First-principles data

| compound | symmetry | theory | formation enthalpy [eV/atom] | expt. |
|---|---|---|---|---|
| tetragonal La2Pd3AuGa4 | P-4m2, No. 115 | r²SCAN | -0.8 | - |
| orthorhombic Hf2MnN | Cmcm, No. 63 | PET-OMat-S (machine-learned potential) | -0.9 | - |
| monoclinic TiAu6In | C2/m, No. 12 | r²SCAN | -0.2 | - |
| CaZnMo2O8 | I-4 | RPA@r2SCAN | -2.2 | - |
| monoclinic Fe3Ge4 | C2/m, No. 12 | r²SCAN | 0.0 | - |
| monoclinic V5Al8 | Cm, No. 8 | r²SCAN | -0.2 | V5Al8 (I-43m): formation enthalpy -293 kJ/mol (298 K) |
| tetragonal PbAcO2Cl | I4mm, No. 107 | r2SCAN+rVV10 | -2.6 | - |
| monoclinic FeAsO4 | P21/c | r2SCAN+U | -1.5 | formation enthalpy -899 kJ/mol (298.15 K, calorimetry) |